DFT results

| formula | space group | system | theory | result | measured |
|---|---|---|---|---|---|
| IrO2 (iridium oxide) | P42/mnm | - | DFT-PBEsol | unit-cell parameter a 4.471 Å; unit-cell edge length c 3.154 Å; theoretical density 11.81 g/cm3; average nearest-neighbor distance ⟨d_NN⟩ 1.953 Å; shortest center-to-vertex distance in the O coordination polyhedron 1.953 Å; distance from oxygen to the furthest atom in its first coordination sphere 1.987 Å | a = 4.49, c = 3.14 Å (rutile), density 11.7 g/cm³ (tetragonal, 298 K) |
| Na2Te (sodium telluride) | Fm-3m | at 6 GPa | DFT-PBEsol | unit-cell parameter a 6.788 Å; theoretical density 3.686 g/cm3; average nearest-neighbor distance ⟨d_NN⟩ 2.939 Å; shortest center-to-vertex distance in the Na coordination polyhedron 2.939 Å; distance from sodium to the furthest atom in its first coordination sphere 2.939 Å; ΔV/V_0 -17.49 % | Na2Te (Fm-3m) at ambient pressure: density 2.9 g/cm³; Na2Te (antifluorite, Fm-3m) at ambient pressure: a = 7.329 Å |
| TiTaNbAl5 | P4/mmm | - | DFT-r2SCAN | unit-cell parameter a 3.946 Å; unit-cell edge length c 8.272 Å; theoretical density 5.886 g/cm3; average nearest-neighbor distance ⟨d_NN⟩ 2.790 Å | - |
| B2 RuGa | Pm-3m | - | DFT-PBEsol | unit-cell parameter a 2.989 Å; theoretical density 10.62 g/cm3; average nearest-neighbor distance ⟨d_NN⟩ 2.589 Å; shortest center-to-vertex distance in the Ga coordination polyhedron 2.589 Å; distance from gallium to the furthest atom in its first coordination sphere 2.589 Å | a = 3.01 Å (diffraction) |
| MgZnO2 | P3m1 | indium substitutional on magnesium, -1% (0001) epitaxial strain, dopant fraction 1/9 | DFT-PBE | unit-cell parameter a 3.267 Å; unit-cell edge length c 5.350 Å; mean dopant-site bond length (CN = 4) 2.115 Å; per-atom volume change ΔV/V_0 1.724 % | - |
| FeCo2NiB2 | Cm | - | DFT-PBEsol | unit-cell parameter a 6.931 Å; unit-cell edge length b 4.175 Å; unit-cell edge length c 4.937 Å | - |
| Mg3Bi2 (magnesium bismuthide) | C2/m | - | DFT-PBEsol | unit-cell parameter a 8.043 Å; unit-cell edge length b 4.667 Å; unit-cell edge length c 7.335 Å; theoretical density 5.921 g/cm3; average nearest-neighbor distance ⟨d_NN⟩ 2.954 Å; mean interatomic distance between bismuth and its 7 nearest neighbouring atoms 3.019 Å | Mg3Bi2 (P-3m1): density 5.945 g/cm³ (298 K) |
| B1 rubidium iodide | - | at 4 GPa | DFT-PBEsol | unit-cell parameter a 6.805 Å; theoretical density 4.476 g/cm3; average nearest-neighbor distance ⟨d_NN⟩ 3.403 Å; shortest center-to-vertex distance in the I coordination polyhedron 3.403 Å; distance from iodine to the furthest atom in its first coordination sphere 3.403 Å; ΔV/V_0 -18.97 % | RbI (cubic, Fm-3m) at ambient pressure: density 3.55 g/cm³ (298 K); RbI (rock salt, Fm-3m) at ambient pressure: a = 7.33 Å (298 K) |
| c-boron nitride | - | -0.5% isotropic strain within the (111) plane | DFT-PBEsol | unit-cell parameter a 3.596 Å; theoretical density 3.545 g/cm3; average nearest-neighbor distance ⟨d_NN⟩ 1.555 Å; shortest center-to-vertex distance in the B coordination polyhedron 1.555 Å; distance from boron to the furthest atom in its first coordination sphere 1.562 Å; strain along the (111) plane normal 0.080 % | unstrained BN (cubic, zincblende, F-43m): density 3.48 g/cm³ (theoretical density); unstrained BN (zincblende, F-43m): a = 3.615 Å (298 K) |
| NiCu2 | Immm | - | DFT-PBEsol | unit-cell parameter a 2.491 Å; unit-cell edge length b 3.529 Å; unit-cell edge length c 7.481 Å; theoretical density 9.385 g/cm3; average nearest-neighbor distance ⟨d_NN⟩ 2.481 Å | - |
| rock-salt BaSe | Fm-3m | - | DFT-PBEsol | unit-cell parameter a 6.565 Å; theoretical density 5.077 g/cm3; average nearest-neighbor distance ⟨d_NN⟩ 3.283 Å; shortest center-to-vertex distance in the Se coordination polyhedron 3.283 Å; distance from selenium to the furthest atom in its first coordination sphere 3.283 Å | a = 6.59 Å (powder, X-ray diffraction), density 5.02 g/cm³ (B1) |
| rutile germania | - | - | DFT-PBEsol | unit-cell parameter a 4.421 Å; unit-cell edge length c 2.883 Å; theoretical density 6.165 g/cm3; average nearest-neighbor distance ⟨d_NN⟩ 1.883 Å; shortest center-to-vertex distance in the Ge coordination polyhedron 1.883 Å; distance from germanium to the furthest atom in its first coordination sphere 1.915 Å | a = 4.396 Å (298 K, X-ray powder diffraction), density 6.239 g/cm³ (α, tetragonal, 293 K) |